First-principles data

| formula | space group | method | remark | bulk modulus [GPa] | expt. |
|---|---|---|---|---|---|
| Ta3CrMo2Co3Pt3 | P-1 | r²SCAN | doubtful | 207 | - |
| TiTaS3Se | P3m1 | rVV10 | - | 44 | - |
| magnesium platinum silicide Mg5Pt10Si16 | F-43m | r²SCAN | - | 142 | - |
| InAlO2 | R-3m | r²SCAN | - | 168 | - |
| terbium rhodium silicide TbRhSi3 | I4mm | r²SCAN | - | 131 | - |
| Li2ZrTeO6 | R3 | r²SCAN | - | 134 | - |
| NaIBr6 | R-3 | GGA-PBEsol | - | 13 | - |
| ordered Mg0.2Cd0.8Te | I-4m2 | r²SCAN+rVV10 | - | 42 | - |
| Ta3W | Pm-3n | r²SCAN | - | 228 | - |
| AcSb5O12 | R-3m | r²SCAN | - | 90 | - |
| calcium zinc bismuth arsenide Ca2ZnBiAs | P21/m | r²SCAN+rVV10 | - | 35 | - |
| ErMoO4Br | P-1 | r²SCAN | - | 57 | - |
| fluorite-type platinum dialuminide | Fm-3m | r²SCAN | - | 143 | - |
| BaZnOTe | P3m1 | HISS+SOC | - | 49 | - |
| Pd-Pt-Ag compound Pd6PtAg | Fm-3m | r²SCAN | - | 180 | - |
| Ba4Y3BiO10 | P1 | GGA-PBEsol | - | 44 | - |
| Ba-Ga-Pb compound Ba3Ga4Pb2 | C2/m | SevenNet-l3i5 (machine-learned potential) | - | 30 | - |
| Ni-Rh-Pd compound NiRh4Pd | P4/mmm | r²SCAN | - | 220 | - |
| ordered SrPd2Sn0.5Si1.5 | P-4m2 | r²SCAN | - | 99 | - |
| AuZnGaSe3 | Cm | PET-MAD-S 1.6 (machine-learned potential) | - | 53 | - |
| lanthanum lutetium oxide | Pnma | r²SCAN | - | 155 | - |
| Ta-Nb-Mo compound Ta3Nb4Mo | Im-3m | HSE | - | 200 | - |
| ScMg2CBi | P4/mmm | r²SCAN | - | 84 | - |
| Ca-La-Bi compound CaLaBi | I4/mmm | r²SCAN+rVV10 | - | 39 | - |
| Ca2Cu5Al5 | Pmmm | r²SCAN | - | 92 | - |
| ordered LaAu2In0.5Al1.5 | P-4m2 | r²SCAN | - | 99 | - |
| α-Sr3(PO4)2 | R-3m | BLYP | - | 75 | bulk modulus 89.5 GPa (powder, room-temperature synchrotron XRD in multianvil press to 20 GPa) |
| Th5Ge4S | I4/m | r²SCAN | - | 95 | - |
| titanium chromium germanide Ti2CrGe2 | P4/mbm | r²SCAN | - | 121 | - |
| monoclinic K2TeBr6 | P21/c | r²SCAN+rVV10 | - | 15 | - |
| scandium iron germanide Sc2Fe3Ge4 | Fmmm | r²SCAN | - | 104 | - |
| Ta-Mo-Co-Al compound Ta2MoCo6Al3 | P4/mmm | MACE-MPA-0 (machine-learned potential) | - | 217 | - |